First-principles data

| Formula | Space group | observed | Theory | Remark | Result |
|---|---|---|---|---|---|
| Sr2Mg(BO3)2 | C2/m, monoclinic | optical gap = 7.21 eV (single crystal, UV cut-off edge in transmission) | HSE06+D3 | - | theoretical E_g^dir 6.67 eV; mass per unit volume 4.36 g/cm^3; decomposition energy ΔE_d (compound minus competing phases) -19 meV/atom |
| FrAgAu2S2 | C2/m | - | HSE06 | - | theoretical E_g^dir 2.51 eV; theoretical band-gap energy (incl. SOC) 2.23 eV; theoretical SOC-corrected minimum direct gap 2.40 eV |
| Ba2As6O11 | P1, triclinic | - | r2SCAN | - | theoretical E_g^dir 3.81 eV |
| C19H25NO8 | P1, triclinic | - | HSE06 | - | theoretical E_g^dir 4.35 eV; theoretical band-gap energy (incl. SOC) 4.33 eV |
| CeUH2Cl4 | P-6m2, hexagonal | - | HSE06 | - | theoretical E_g^dir 2.55 eV |
| Ba2Ti2Si3O12 | P2_13, cubic | - | HSE06 | - | theoretical E_g^dir 4.79 eV |
| CsPuMo2O8 | P-3m1, trigonal | - | HSE06 | - | theoretical E_g^dir 2.55 eV |
| Cs3RbPb5Po(CO3)4F4 | R3m | - | PBE0 | - | theoretical E_g^dir 3.29 eV; mass per unit volume 5.75 g/cm^3 |
| GaCrTiO6 | P4_2nm, tetragonal | - | HSE06 | - | theoretical E_g^dir 1.17 eV |
| Bi2InS4F | C2/m, monoclinic | - | HSE06 | - | theoretical E_g^dir 2.65 eV; theoretical band-gap energy (incl. SOC) 2.23 eV; theoretical SOC-corrected minimum direct gap 2.36 eV |
| SrSe | P6_3/mmc, hexagonal | SrSe (NaCl type, Fm-3m): smallest direct gap = 4.47 eV (single crystal, 2 K, direct gap at X point) | r2SCAN+rVV10 | - | theoretical E_g^dir 2.94 eV |
| Tl6UO6 | R-3, rhombohedral | - | HSE06 | - | theoretical E_g^dir 2.70 eV; theoretical band-gap energy (incl. SOC) 2.54 eV; theoretical SOC-corrected minimum direct gap 2.54 eV |
| ordered Mg0.5Cd0.5Se | P-4m2, tetragonal | - | HSE06 | - | theoretical E_g^dir 2.46 eV |
| ordered In1.75Ga0.25O3 | C2/c, monoclinic | - | r2SCAN | - | theoretical E_g^dir 1.73 eV |
| FrMn2O4 | P-1, triclinic | - | HSE06 | - | theoretical E_g^dir 1.88 eV; theoretical band-gap energy (incl. SOC) 1.67 eV |
| Rb2TlErF6 | P2_1/c, monoclinic | - | HSE06 | 4f levels left out | theoretical E_g^dir 6.39 eV |